Simulation summary

Crystal & Space group & Case & Functional & Volume per atom [Å3/atom] & measured \\
\hline
Cu2Sn3Pb & Pn-3m & - & LDA & 21.9 & - \\
Eu2ZnGe2OS6 & P-421m & - & vdW-DF-cx & 21.8 & - \\
MgCd2S2Se & I-4m2 & - & PET-MAD-S 1.6 (machine-learned potential) & 25.5 & - \\
NaBiSSe & R3m & - & GGA-PBEsol & 24.9 & - \\
Sc5Si3 & P63/mcm & - & vdW-DF3-opt2 & 19.3 & - \\
ZrNi2Be3 & Cmmm & - & r²SCAN & 11.0 & - \\
AuCuBi2O2Se2 & P-4m2 & - & TM & 17.8 & - \\
BiAs3 & Pmm2 & - & r²SCAN+rVV10 & 25.2 & - \\
TaGeSi & P3212 & - & r²SCAN & 15.2 & - \\
Sr2Co(CO3)F5 & P21/c & - & r²SCAN+U & 12.8 & - \\
Pb2HgNpO8 & Cmmm & - & r²SCAN & 14.6 & - \\
MnCo5Zn2 & I4/mmm & - & r²SCAN & 11.7 & - \\
Ag3InBr2Cl6 & C2/m & - & r²SCAN+rVV10 & 24.3 & - \\
LaCoP & P63/mmc & - & r²SCAN & 19.1 & - \\
BaZn(CO3)F2 & P63/m & - & r²SCAN & 12.5 & volume 12.56 Å³/atom (diffraction) \\
AlB2-type ZrB2 & P6/mmm & -1% uniaxial strain along [0001] & LDA & 9.8 & unstrained ZrB2 (P6/mmm): volume 10.18 Å³/atom (diffraction) \\